According to r²SCAN+U, Ba3CoSb2O9 [P-3m1, no. 164] has a bulk-to-shear modulus ratio of 1.72, a speed of sound (longitudinal) of 5.98 km/s, a transverse acoustic velocity of 3.42 km/s, a mean sound velocity v_m of 3.80 km/s, a Debye temperature (Θ_D) of 472 K and a glass limit of κ_lat of 1.2 W/(m·K).
At the DFT-r2SCAN level, LaPt4Ga [P-6m2, no. 187] (remark: metallic, and in good metals electrons carry most of the heat) shows a bulk-to-shear modulus ratio of 4.30, a speed of sound (longitudinal) of 3.93 km/s, a transverse acoustic velocity of 1.66 km/s, a mean sound velocity v_m of 1.87 km/s, a Debye temperature (Θ_D) of 210 K and a glass limit of κ_lat of 0.57 W/(m·K).
According to DFT-r2SCAN, Rh2PdPt [P4mm] (remark: metallic, and in good metals electrons carry most of the heat) has a bulk-to-shear modulus ratio of 2.47, a speed of sound (longitudinal) of 5.14 km/s, a transverse acoustic velocity of 2.64 km/s, a mean sound velocity v_m of 2.95 km/s, a Debye temperature (Θ_D) of 361 K and a glass limit of κ_lat of 0.98 W/(m·K).
At the r²SCAN+rVV10 level, TiGeSe3 [P-1] shows a bulk-to-shear modulus ratio of 1.69, a speed of sound (longitudinal) of 3.54 km/s, a transverse acoustic velocity of 2.04 km/s, a mean sound velocity v_m of 2.26 km/s, a Debye temperature (Θ_D) of 237 K and a glass limit of κ_lat of 0.52 W/(m·K).
According to DFT-r2SCAN, Ir2ZnB [P6_3/mmc, no. 194] (remark: metallic, and in good metals electrons carry most of the heat) has a bulk-to-shear modulus ratio of 2.66, a speed of sound (longitudinal) of 4.98 km/s, a transverse acoustic velocity of 2.49 km/s, a mean sound velocity v_m of 2.80 km/s, a Debye temperature (Θ_D) of 361 K and a glass limit of κ_lat of 1.0 W/(m·K).
At the DFT-r2SCAN level, LaMgPd2 [Pmmn, no. 59] (remark: metallic, and in good metals electrons carry most of the heat) shows a bulk-to-shear modulus ratio of 3.73, a speed of sound (longitudinal) of 3.65 km/s, a transverse acoustic velocity of 1.62 km/s, a mean sound velocity v_m of 1.83 km/s, a Debye temperature (Θ_D) of 195 K and a glass limit of κ_lat of 0.49 W/(m·K).
According to r²SCAN+U, LiFe(AsO4)(OH) [P-1, no. 2] has a bulk-to-shear modulus ratio of 1.64, a speed of sound (longitudinal) of 6.21 km/s, a transverse acoustic velocity of 3.60 km/s, a mean sound velocity v_m of 4.00 km/s, a Debye temperature (Θ_D) of 545 K and a glass limit of κ_lat of 1.6 W/(m·K).
At the DFT-r2SCAN level, NbMoPt4 [Pmmm] (remark: metallic, and in good metals electrons carry most of the heat) shows a bulk-to-shear modulus ratio of 2.11, a speed of sound (longitudinal) of 5.13 km/s, a transverse acoustic velocity of 2.76 km/s, a mean sound velocity v_m of 3.08 km/s, a Debye temperature (Θ_D) of 369 K and a glass limit of κ_lat of 0.96 W/(m·K).
At the DFT-r2SCAN level, LaHfIr2Al [I-4m2, no. 119] (remark: metallic, and in good metals electrons carry most of the heat) shows a bulk-to-shear modulus ratio of 8.08, a speed of sound (longitudinal) of 3.69 km/s, a transverse acoustic velocity of 1.20 km/s, a mean sound velocity v_m of 1.37 km/s, a Debye temperature (Θ_D) of 149 K and a glass limit of κ_lat of 0.45 W/(m·K).
At the DFT-r2SCAN level, V4W4Cr [I4/mmm, no. 139] (remark: metallic, and in good metals electrons carry most of the heat) shows a bulk-to-shear modulus ratio of 3.59, a speed of sound (longitudinal) of 5.22 km/s, a transverse acoustic velocity of 2.35 km/s, a mean sound velocity v_m of 2.65 km/s, a Debye temperature (Θ_D) of 327 K and a glass limit of κ_lat of 0.94 W/(m·K).
At the DFT-r2SCAN level, SrCa2SbO6 [P1] shows a bulk-to-shear modulus ratio of 2.24, a speed of sound (longitudinal) of 6.11 km/s, a transverse acoustic velocity of 3.23 km/s, a mean sound velocity v_m of 3.61 km/s, a Debye temperature (Θ_D) of 439 K and a glass limit of κ_lat of 1.2 W/(m·K).
According to DFT-r2SCAN, Zr2NiGa8 [P4/mmm, no. 123] (remark: metallic, and in good metals electrons carry most of the heat) has a bulk-to-shear modulus ratio of 2.49, a speed of sound (longitudinal) of 4.76 km/s, a transverse acoustic velocity of 2.44 km/s, a mean sound velocity v_m of 2.73 km/s, a Debye temperature (Θ_D) of 320 K and a glass limit of κ_lat of 0.83 W/(m·K).
At the DFT-r2SCAN level, Ti6FePd [C2/m] (remark: metallic, and in good metals electrons carry most of the heat) shows a bulk-to-shear modulus ratio of 2.45, a speed of sound (longitudinal) of 5.85 km/s, a transverse acoustic velocity of 3.01 km/s, a mean sound velocity v_m of 3.37 km/s, a Debye temperature (Θ_D) of 402 K and a glass limit of κ_lat of 1.1 W/(m·K).
According to DFT-r2SCAN, Mg4RhPd3 [R-3m, no. 166] (remark: metallic, and in good metals electrons carry most of the heat) has a bulk-to-shear modulus ratio of 2.11, a speed of sound (longitudinal) of 5.07 km/s, a transverse acoustic velocity of 2.73 km/s, a mean sound velocity v_m of 3.05 km/s, a Debye temperature (Θ_D) of 366 K and a glass limit of κ_lat of 0.95 W/(m·K).
At the DFT-r2SCAN level, CaTiPt2 [P4/mmm] (remark: metallic, and in good metals electrons carry most of the heat) shows a bulk-to-shear modulus ratio of 3.09, a speed of sound (longitudinal) of 3.93 km/s, a transverse acoustic velocity of 1.87 km/s, a mean sound velocity v_m of 2.10 km/s, a Debye temperature (Θ_D) of 237 K and a glass limit of κ_lat of 0.61 W/(m·K).
At the DFT-r2SCAN level, PtInGe [C2/m, no. 12] (remark: metallic, and in good metals electrons carry most of the heat) shows a bulk-to-shear modulus ratio of 2.30, a speed of sound (longitudinal) of 4.01 km/s, a transverse acoustic velocity of 2.10 km/s, a mean sound velocity v_m of 2.35 km/s, a Debye temperature (Θ_D) of 262 K and a glass limit of κ_lat of 0.64 W/(m·K).
According to DFT-r2SCAN, PrRu4B4 [I41/acd] (remark: metallic, and in good metals electrons carry most of the heat) has a bulk-to-shear modulus ratio of 2.16, a speed of sound (longitudinal) of 6.64 km/s, a transverse acoustic velocity of 3.55 km/s, a mean sound velocity v_m of 3.97 km/s, a Debye temperature (Θ_D) of 517 K and a glass limit of κ_lat of 1.5 W/(m·K).
At the r²SCAN+U level, BaMoOF4 [Pbcm, no. 57] shows a bulk-to-shear modulus ratio of 2.05, a speed of sound (longitudinal) of 3.99 km/s, a transverse acoustic velocity of 2.17 km/s, a mean sound velocity v_m of 2.42 km/s, a Debye temperature (Θ_D) of 293 K and a glass limit of κ_lat of 0.76 W/(m·K).
According to DFT-r2SCAN, Co7Al3 [C2/m, no. 12] (remark: metallic, and in good metals electrons carry most of the heat) has a bulk-to-shear modulus ratio of 1.64, a speed of sound (longitudinal) of 6.70 km/s, a transverse acoustic velocity of 3.89 km/s, a mean sound velocity v_m of 4.31 km/s, a Debye temperature (Θ_D) of 570 K and a glass limit of κ_lat of 1.6 W/(m·K).
At the DFT-r2SCAN level, Ba2NiCuN [P4/mmm, no. 123] (remark: metallic, and in good metals electrons carry most of the heat) shows a bulk-to-shear modulus ratio of 2.04, a speed of sound (longitudinal) of 4.02 km/s, a transverse acoustic velocity of 2.19 km/s, a mean sound velocity v_m of 2.44 km/s, a Debye temperature (Θ_D) of 255 K and a glass limit of κ_lat of 0.58 W/(m·K).
At the DFT-r2SCAN level, Ba4Pt3 [I-43d, no. 220] (remark: metallic, and in good metals electrons carry most of the heat) shows a bulk-to-shear modulus ratio of 2.58, a speed of sound (longitudinal) of 2.55 km/s, a transverse acoustic velocity of 1.29 km/s, a mean sound velocity v_m of 1.44 km/s, a Debye temperature (Θ_D) of 135 K and a glass limit of κ_lat of 0.28 W/(m·K).
According to DFT-r2SCAN, Ca4Au5Si2 [P2/m, no. 10] (remark: metallic, and in good metals electrons carry most of the heat) has a bulk-to-shear modulus ratio of 2.86, a speed of sound (longitudinal) of 3.35 km/s, a transverse acoustic velocity of 1.64 km/s, a mean sound velocity v_m of 1.84 km/s, a Debye temperature (Θ_D) of 194 K and a glass limit of κ_lat of 0.46 W/(m·K).
At the DFT-r2SCAN level, Ca4YS5 [I4/mmm] (remark: metallic, and in good metals electrons carry most of the heat) shows a bulk-to-shear modulus ratio of 1.45, a speed of sound (longitudinal) of 6.60 km/s, a transverse acoustic velocity of 3.96 km/s, a mean sound velocity v_m of 4.38 km/s, a Debye temperature (Θ_D) of 461 K and a glass limit of κ_lat of 1.0 W/(m·K).
According to DFT-r2SCAN, AgCrSe2 [P6_3/mmc, no. 194] has a bulk-to-shear modulus ratio of 3.96, a speed of sound (longitudinal) of 3.81 km/s, a transverse acoustic velocity of 1.65 km/s, a mean sound velocity v_m of 1.87 km/s, a Debye temperature (Θ_D) of 196 K and a glass limit of κ_lat of 0.49 W/(m·K). Experiment gives AgCrSe2 (R3m) a longitudinal speed of sound of 3.651 km/s (295 K, ultrasonic pulse-echo), a transverse speed of sound of 1.78 km/s (at room temperature, by the ultrasonic pulse-echo method), a mean speed of sound of 2.003 km/s (295 K, Debye average of pulse-echo speeds of sound) and a Debye temperature of 172 K (polycrystal, from elastic constants, from pulse-echo speeds of sound at room temperature).